DFT results

Compound & Space group & Case & experimental value & Theory & Remark & Result \\
\hline
Ca3PCl3 & Pm-3m, no. 221 & - & - & DFT-PBEsol & - & static dielectric constant 10.4 \\
NaScF4 & P4/nbm, no. 125 & - & - & DFT (r2SCAN) & - & density 3.45 g/cm³; cohesive energy 5.25 eV/atom \\
MoNiP8 & P-31c & - & volume 14.63 Å³/atom (diffraction) & DFT-PBE & - & volume 14.9 Å³ per atom \\
S-MgCuAl2 & - & compare: elements & volume 16.55 Å³/atom (diffraction), formation enthalpy -63.22 kJ/mol & RPBE & - & volume in RPBE 17.06 Å³ per atom; formation energy in RPBE -0.180 eV per atom \\
ZrIn3SiTe & P4/nmm, no. 129 & - & - & DFT (r2SCAN) & - & share of sunlight that a flat surface absorbs 26 %; plasmonic quality −ε1/ε2 at 633 nm 0.87; reflectance at 633 nm 75 %; transmittance of daylight through a film 10 nm thick 20 %; contrast of the reflectance between polarisations at 633 nm 2 points \\
BaMo2As2 & I4/mmm, no. 139 & - & - & DFT (r2SCAN) & - & density 7.15 g/cm³; cohesive energy 4.43 eV/atom; states at Fermi level 0.57 per eV per atom \\
Cs2Ag3ZrF12 & R-3m, no. 166 & - & - & DFT (r2SCAN) & - & density 4.34 g/cm³; energy above competing phases 43 meV/atom; cohesive energy 3.93 eV/atom \\
Ra2LuNbO6 & Fm-3m, no. 225 & - & - & DFT (r2SCAN) & - & static dielectric constant 38.0 \\
rutile CrO2 & P4_2/mnm, no. 136 & - & saturation magnetisation 0.647 T (rutile, 293 K) & DFT (r2SCAN) & - & largest atomic moment 1.83 μB; magnetisation 0.83 T; size of the spin polarisation at Fermi level 100 % \\
KLiBi2O6 & R3, no. 146 & - & - & revPBE+D3(BJ) & - & theoretical band gap 0.30 eV \\
B2NAs & P-4m2 & at 3 GPa & - & DFT (r2SCAN) & doubtful: the gap is so narrow that the bands may be crossed or inverted & theoretical smallest direct gap 0.127 eV \\
Na4Cl3F & Pm-3m & - & - & DFT (r2SCAN) & doubtful: it includes the strain energy of another functional's geometry & energy of mixing from NaCl and NaF in the Fm-3m structure 93.06 meV/atom \\